Formula, Symmetry, Case, Functional, Volume [Å³ per atom], experiment
CNTi2, Fd-3m, -, r2SCAN meta-GGA, 10, -
Li2OsO5 (lithium osmium oxide), R32, -, r²SCAN+rVV10, 14, -
K2TaNbO6, Fm-3m, -, DFT (PBE), 13, -
As2Nd5Te, I4/mcm, -, DFT (PBE), 28, -
Ba4O12Os2TiZn, R-3m, -, r²SCAN+U, 13, -
TmOBr, P4/nmm, -, r2SCAN meta-GGA, 20, -
B2NAs, P-4m2, -3% uniaxial strain along [110], r2SCAN meta-GGA, 9, -
LaYO3 (lanthanum yttrium oxide), P3m1, pressurized to 1.5 GPa, DFT (PBE), 15, -
HfWTi2O8 (hafnium tungsten titanium oxide), Cm, uniaxially strained by +4.5% along [010], r2SCAN meta-GGA, 13, -
NaMg6Zn6, P6/mmm, -, r2SCAN meta-GGA, 18, -
B1 MgS, -, -, PET-OMat-S (machine-learned potential), 18, volume 17.61 Å³/atom (diffraction)
Sc2GaN3, I4/mmm, -, r2SCAN meta-GGA, 11, -